crystal; space group; case; method; remark; result; observed
K2Al2O(OH)6; Aea2, No. 41; -; r2SCAN with spin–orbit coupling; -; SOC-corrected r2SCAN band gap 5.26 eV; -
α-manganese pyrovanadate; P-1, No. 2; -; r2SCAN+U; -; computed electronic band gap 1.3 eV; Mn2V2O7 (beta, monoclinic thortveitite-like, C2/m): band gap = 1.75 eV (powder, UV-vis diffuse reflectance)
AcTiAsO2; Cmcm, No. 63; -; r2SCAN; -; "√⟨u²⟩ per Cartesian component for Ac at 298 K 0.064 angstrom; √⟨u²⟩ per Cartesian component for Ti at 298 K 0.097 angstrom; √⟨u²⟩ per Cartesian component for As at 298 K 0.071 angstrom; √⟨u²⟩ per Cartesian component for O at 298 K 0.077 angstrom"; -
bixbyite indium oxide; Ia-3, No. 206; Ti_In–v_O pair; HSE06; shallow levels aren't counted; "upper limit of the stable charge-state range 3 e; lowest stable charge state 1 e"; -
CsLiSnAs2; C2/m, No. 12; -; r2SCAN+rVV10; -; "E_hull 39 meV atom⁻¹; cohesive energy (E_coh) 2.96 eV atom⁻¹; density 4.45 g/cc; formation energy with SOC -0.563 eV atom⁻¹"; -
Ni9Si4B2; I-42m; -; r2SCAN; -; average interband ε₂ between 800 and 2500 nm 30; -
Sc3RuGa2AlGe2; Amm2, No. 38; -; r2SCAN; -; "interband contribution to ε_2 at 0.5 eV 17; interband contribution to ε_2 at 0.75 eV 21; interband contribution to ε_2 at 1 eV 23; interband contribution to ε_2 at 1.25 eV 19; interband contribution to ε_2 at 1.5 eV 18; interband contribution to ε_2 at 2 eV 20"; -
Rb3Ru2O8; R-3m, No. 166; -; r2SCAN; -; V/N 18 A^3/atom; -
P63/mmc WB2(0001) on F-43m ZnS(110); -; -; r2SCAN+rVV10; this method failed a lab check: work of separation; ideal work of separation (W_sep) 2.73 J/m^2; -
HgSb2(110) surface; I41/amd, No. 141; 8.2 Å film; HSE12s; -; computed electronic band gap 0.8 eV; -
1L-SnSe/1L-In2Se3-oct; -; -; r2SCAN+rVV10; unreliable, as it has next to no gap; "interlayer binding energy 19.47 meV/Å^2; separation between the two sheets 3.267 angstrom; interface dipole -0.66 eV"; -
Sr2SnSbAs; P21/m, No. 11; -; r2SCAN+rVV10; -; "E_hull 70 meV atom⁻¹; cohesive energy (E_coh) 3.59 eV atom⁻¹; density 4.79 g/cc; formation energy with SOC -0.947 eV atom⁻¹"; -
PbNiO3; R3c; -; r2SCAN+U; -; "maximum altermagnetic splitting ΔE_max 0.22 eV; avg. altermagnetic splitting ΔE_avg 0.037 eV; energy of the lowest non-altermagnetic order relative to the lowest altermagnetic order 13.0 meV per magnetic atom"; -
La3FeSn; Pm-3m, No. 221; -; r2SCAN; -; "mean Bader charge on lanthanum atoms 1.01 e; mean Bader charge on iron atoms -1.08 e; mean Bader charge on tin atoms -1.94 e"; -
Mg2B24C; P-4n2, No. 118; N_C defect; HSE06; -; "(0/+) defect level above the top of the valence band 3.33 eV; (0/+) defect level below the bottom of the conduction band 0.06 eV"; -
Tl3CuTe2Se6; C2/m, No. 12; -; r2SCAN+rVV10; -; electronic DOS at the Fermi energy 0.055 per eV per atom; -
LaYPd4; Cmcm, No. 63; -; r2SCAN; -; "unscreened Drude plasma frequency ħω_p 2.92 eV; minimum unscreened plasma energy over polarizations 2.56 eV; position of the lowest plasmon resonance 10.12 eV; opaque-surface solar absorptance α_sol 49 %; daylight transmittance of a 10 nm film 28 %; width of the hyperbolic frequency range 0.00 eV"; -
Pb3ZnSe4; R-3m, No. 166; -; PET-OMAD-S (machine-learned potential); -; incompressibility 53 GPa; -
NaCa2IO6; P21/c; (010) surface, ending in O over O, from the bulk band edges; r2SCAN; -; surface ionization potential 7.0 eV; -
Rb2AgF6; C2/m; -; r2SCAN; -; "electron effective mass along the b axis 2.6 m_0; electron effective mass along [100] 14 m_0"; -
Ni7Ga3; C2/m, No. 12; -; r2SCAN; -; ρλ along the worst axis 26.0 ×10⁻¹⁶ Ω m²; -
Y2Fe3Ir; P63/mmc; -; r2SCAN; -; V/N 17 A^3/atom; -
zirconium trichloride (ZrCl3); C2/m, No. 12; -; r2SCAN+rVV10; -; "rigidity modulus 10.9 GPa; Poisson's coefficient ν 0.28; density 3.23 g/cc; inverse volume compressibility 17.2 GPa; elastic anisotropy (universal index) 3.2; bulk modulus divided by modulus of rigidity 1.90"; ZrCl3 (hexagonal): density = 3 g/cm³
Sr3ScP3; Pnma, No. 62; at 300 K; r2SCAN+rVV10; -; "median group velocity of heat-carrying phonons along the direction of highest thermal conductivity 1.7 km s⁻¹; τ_median of heat carriers along the axis of largest κ 7.0 ps"; -